{"compound": "anatase TiO2", "space_group": "I41/amd", "experimental value": "TiO2 (I41/amd): thermal conductivity = 13.9 W/(m K) (film, 345 nm, in the basal plane, 295 K, beam-offset time-domain thermoreflectance), thermal conductivity = 4.3 W/(m K) (film, 345 nm, along c, 295 K, time-domain thermoreflectance); TiO2 (anatase, I41/amd): thermal conductivity = 5.7 W/(m K) (300 nm polycrystalline sputtered film, through-thickness, electrical conductivity below 3 S/m, pulsed light heating thermoreflectance)", "method": "PET-OMAD-S (machine-learned potential)", "min. optical phonon freq. at Γ (imag. as negative) [cm⁻¹]": 124.6, "average lattice thermal conductivity at 300 K [W/mK]": 8.681, "phonon thermal conductivity perpendicular to the c-axis at 300 K [W/mK]": 10.38, "lattice thermal conductivity in the c direction at 300 K [W/mK]": 5.275, "mean κ_lat of the monoisotopic crystal at T = 300 K [W/mK]": 8.704}
{"compound": "Al6La", "space_group": "Pm-3m, #221", "method": "DFT (PBEsol)", "min. optical phonon freq. at Γ (imag. as negative) [cm⁻¹]": -98.94}
{"compound": "AlBP2", "space_group": "P-4m2, #115", "system": "pressure: 5 GPa", "method": "DFT (PBEsol)", "min. optical phonon freq. at Γ (imag. as negative) [cm⁻¹]": 166.1, "average lattice thermal conductivity at 300 K [W/mK]": 98.48, "phonon thermal conductivity perpendicular to the c-axis at 300 K [W/mK]": 108.0, "lattice thermal conductivity in the c direction at 300 K [W/mK]": 79.38, "mean κ_lat of the monoisotopic crystal at T = 300 K [W/mK]": 99.86}
{"compound": "AlRu2W", "space_group": "Fm-3m, #225", "method": "PET-MAD-S 1.6 (machine-learned potential)", "min. optical phonon freq. at Γ (imag. as negative) [cm⁻¹]": 133.9}
{"compound": "hexagonal lithium phosphide", "space_group": "P63/mmc, #194", "system": "(0001) in-plane biaxial strain of +2%", "method": "PET-OMat-S (machine-learned potential)", "min. optical phonon freq. at Γ (imag. as negative) [cm⁻¹]": 115.7}
{"compound": "Cl2INa3", "space_group": "P-3m1, #164", "system": "(0001) in-plane biaxial strain of +0.8%", "method": "PET-MAD-S 1.6 (machine-learned potential)", "min. optical phonon freq. at Γ (imag. as negative) [cm⁻¹]": 65.66}
{"compound": "GaHSnSr", "space_group": "P3m1, #156", "system": "(0001) in-plane biaxial strain of +1.6%, no out-of-plane cell relaxation", "method": "MACE-MPA-0 (machine-learned potential)", "min. optical phonon freq. at Γ (imag. as negative) [cm⁻¹]": 91.49}
{"compound": "LiMg", "space_group": "P-6m2, #187", "system": "lattice fixed to that of LiPt", "method": "DFT (PBE)", "min. optical phonon freq. at Γ (imag. as negative) [cm⁻¹]": 213.2}